Formula, Symmetry, System, Method, Remark, Result, measured
B2C2Er, P4/mbm, -, r2SCAN, -, F_vib including zero-point energy at 50 K 109 meV/atom; F_vib including zero-point energy at 100 K 108 meV/atom; F_vib including zero-point energy at 200 K 102 meV/atom; F_vib including zero-point energy at 298 K 90 meV/atom; F_vib including zero-point energy at 600 K 27 meV/atom; F_vib including zero-point energy at 1000 K -105 meV/atom, -
LiCdNbO4, Cmcm, -, r2SCAN, -, electron effective mass 0.76 m_0, -
BaBr6PbSn, P42nm, -, r2SCAN+rVV10, -, E_form -1.4 eV atom⁻¹, -
CuMgO2, Cmme, -, r2SCAN, -, electron effective mass along b 0.59 m_0; electron mass parallel to the a-axis 1.3 m_0; electron effective mass along the c axis 3.2 m_0, -
Ga3MnNi4(10-11) surface, R-3m, "half a layer of Ga termination above Ni, Ga, Ni and Mn", r2SCAN, -, E_surf 1.9 J/m2, -
C12H5CrF10O2P, P-1, -, r2SCAN+rVV10, -, formation energy relative to the convex hull 534 meV/atom; atomization energy per atom 4.92 eV atom⁻¹; ρ 2.19 g cm⁻³, -
LaO2SbY, I4mm, "N substituting for O, substitution level 1/10", r2SCAN+D3(BJ)-ATM, -, substitution energy E_sub 4.6 eV, -
LaSF(001) [P4/nmm]/CoAsS(010) [Pca21], -, -, r2SCAN+rVV10, -, interface separation energy 1.24 J/m2; minimum atom–atom distance between film and substrate 2.47 Å; dipole-induced potential shift at the interface -0.645 eV, -
GeNi4S4Se, R3m, -, LDA, -, DOS within ~0.2 eV of EF 0.658 states/eV per atom, -
BaCaCl6Tl2, P21/c, -, r2SCAN+rVV10, -, electric field gradient Vzz at Tl 4.55 ×10²¹ V/m²; quadrupole asymmetry parameter for thallium 0.81; electric field gradient Vzz at Ba 4.07 ×10²¹ V/m²; quadrupole asymmetry parameter for barium 0.70; size of the Ba NMR quadrupolar coupling CQ 23.2 MHz; highest nuclear quadrupole resonance frequency of barium 12.5 MHz, -
hexagonal vanadium diboride, -, -, r2SCAN, -, rate of change of the top mode's frequency with pressure 4.3 cm-1/GPa; Grüneisen constant of the highest-frequency vibration 1.34; γ_min for phonon modes with ω ≥ 50 cm-1 0.93; modulus of volume elasticity 292 GPa, bulk modulus 322 GPa
BaRh2Sn, Pmmn, -, r2SCAN, -, E_form -0.5 eV atom⁻¹, -
MgScZr4, Cmmm, -, HSE06, -, lowest optical phonon frequency at Γ (imaginary shown as negative) 104.4 1/cm, -
L10 CoPt, P4/mmm, (001) in-plane biaxial strain of -2.25%, LDA, -, magnetic moment 1.0 μB/atom, unstrained CoPt (P4/mmm): net moment 1.2 μB/atom
BaFNSr, R3m, -, r2SCAN, without LO-TO splitting, highest Γ-point phonon frequency 439 1/cm, -
AgPdSbSe3, P212121, -, r2SCAN+rVV10, -, formation energy relative to the convex hull 22 meV/atom; atomization energy per atom 3.36 eV atom⁻¹; ρ 6.71 g cm⁻³; ΔEf with SOC -0.265 eV atom⁻¹, -